Measurements on LiTi2O4 (Fd-3m) find a volume of 10.55 Å³/atom (diffraction).
Task: estimate the r²SCAN+U result for LiTi2O4 (lithium titanium oxide) [#10].
Answer: volume 10.7 Å³ per atom

Measurements on SrMg4 (P63/mmc) find a volume of 30.15 Å³/atom (diffraction).
Task: estimate the BEEF-vdW result for the Sr-Mg compound SrMg4 [#69].
Answer: volume 30.1 Å³ per atom

Q: What does r2SCAN give for ordered Zr2Se2.5S0.5 [#12]?
A: The volume is 22.9 Å³ per atom.

Q: What does r²SCAN+rVV10 give for Li2PtBr6 (lithium platinum bromide) [#162]?
A: The volume is 25.5 Å³ per atom.

Task: estimate the SevenNet-l3i5 (machine-learned potential) result for AgBiO2 (silver bismuth oxide) [#11].
Answer: volume 19.1 Å³ per atom

Task: estimate the r²SCAN+rVV10 result for AgPd2Te4 (silver palladium telluride) [#10].
Answer: volume 24.6 Å³ per atom

As measured, C8H10N2 (P21/c) at ambient pressure has a volume of 9.35 Å³/atom (295 K, diffraction).
Task: estimate the PET-MAD-S 1.6+D3(BJ) (machine-learned potential) result for C8H10N2 [P21/c] (at 8 GPa).
Answer: volume 6.7 Å³ per atom

Q: What does r2SCAN give for HfCoAs2 [P4/nmm]?
A: The volume is 15.9 Å³ per atom.

Q: What does r2SCAN give for the Ti-Rh-Zn compound Ti3Rh4Zn [#166]?
A: The volume is 14.4 Å³ per atom.

Q: What does BEEF-vdW give for Pb2CdSnSe4 (lead cadmium tin selenide) [#166]?
A: The volume is 28.7 Å³ per atom.

Task: estimate the optB88-vdW result for RbKAuAs (rubidium potassium gold arsenide) [#11] (-0.75% equibiaxial strain in (010)).
Answer: volume 31.1 Å³ per atom

Q: What does PET-OMAD-S (machine-learned potential) give for the Ta-Au compound TaAu5 [#12] (P = 6 GPa)?
A: The volume is 16.5 Å³ per atom.

In the lab, PtTi (Pm-3m) shows a volume of 16.26 Å³/atom (diffraction).
Task: estimate the r2SCAN result for the Pt-Ti compound PtTi [#12].
Answer: volume 15.6 Å³ per atom

Q: What does r2SCAN give for O10Se2Zn2 [#14]?
A: The volume is 14.5 Å³ per atom.

Q: What does r2SCAN give for ordered InGa0.5Al0.5S3 [#15]?
A: The volume is 23.1 Å³ per atom.

Task: estimate the HSE06 result for AsB2N [#115] (+1.5% equibiaxial strain in (001)).
Answer: volume 9.6 Å³ per atom

Task: estimate the PET-OMAD-S (machine-learned potential) result for Ba3Nb2TiO9 (barium niobium titanium oxide) [#164].
Answer: volume 13.3 Å³ per atom

Experiment gives Na10Co4O9 (P-1) a volume of 14.10 Å³/atom (diffraction).
Task: estimate the r²SCAN+U result for Na10Co4O9 (sodium cobalt oxide) [#2].
Answer: volume 14.0 Å³ per atom

Task: estimate the r2SCAN result for ordered Mg0.2Hg0.8S0.2Se0.8 [#160].
Answer: volume 28.2 Å³ per atom

Q: What does r²SCAN+U give for Cu2FeAlO5 (copper iron aluminum oxide) [#2]?
A: The volume is 10.2 Å³ per atom.

Task: estimate the PET-MAD-S 1.6 (machine-learned potential) result for Hf3Se2Te4Ti3 [#155] (1/1 superlattice).
Answer: volume 21.0 Å³ per atom

Q: What does r²SCAN+rVV10 give for Cs2CuCl5 (cesium copper chloride) [#107]?
A: The volume is 31.1 Å³ per atom.

Experimentally, CsHgCl3 (P21/c) has a volume of 31.11 Å³/atom (diffraction).
Task: estimate the r²SCAN+rVV10 result for CsHgCl3 (cesium mercury chloride) [#145].
Answer: volume 30.8 Å³ per atom

Task: estimate the PET-OMat-S (machine-learned potential) result for Hg2Se2SnTe2 [#3] (P = 6 GPa).
Answer: volume 28.7 Å³ per atom